DFT results

compound  space group  functional  remark  E_form [eV per atom]  experiment
Zr3N3SF  R-3m  r2SCAN+rVV10  -  -2.35  -
HfMo2  P63/mmc  r²SCAN  -  -0.14  HfMo2 (Fd-3m): formation enthalpy = -19.2 kJ/mol (powder, high-temperature direct synthesis calorimetry)
Tl2Mo6Te3S3  P-6  r²SCAN  -  -0.51  -
ScCoB2  Pnma  r²SCAN  -  -0.66  -
LiSrNi2N2  Amm2  r2SCAN+rVV10  -  -0.38  -
Bi2CoFeO6  P4mm  r2SCAN+U  -  -1.39  -
Cu2CoRhO4  P2/m  r²SCAN  -  -0.94  -
Ga2SnO4Cl2  C2/m  r2SCAN+rVV10  -  -1.76  -
WRuRhAl  P4mm  r2SCAN+rVV10  doubtful: it includes the strain energy of another functional's geometry  -0.49  -
ScIn2GaBr6  Fm-3m  r²SCAN  -  -1.12  -
Na2BaPt2  P-3m1  PBE  -  -0.27  -
ZrZn2  P6/mmm  r²SCAN  -  -0.35  ZrZn2 (Fd-3m): formation enthalpy = -148 kJ/mol (298 K)
VO(OH)  P21/c  r2SCAN+rVV10  -  -2.12  -
orthorhombic CaTiO3  Pnma  r2SCAN+rVV10  -  -3.51  formation enthalpy = -1660 kJ/mol (298 K)
KCa2In  Fm-3m  r²SCAN  -  -0.22  -
K2SrWO5  P4mm  r²SCAN  -  -2.34  -
Ta2W2CN  P2/m  PET-MAD-S 1.6 (machine-learned potential)  -  -0.46  -
RbCrSe2  R-3m  r2SCAN+rVV10  -  -1.10  -
NaPbSeBr  P4/nmm  optB86b-vdW  -  -1.07  -
LuTeF7  Cmme  r2SCAN+D4  -  -3.14  -
CaB4  Pnma  r²SCAN  -  -0.39  -
K4Hf3Se14  C2/c  r2SCAN+rVV10  -  -1.13  -
CaCu4Sn2  I4/mcm  r²SCAN  -  -0.22  -
LiAlCl4  I-4  r²SCAN  -  -1.91  -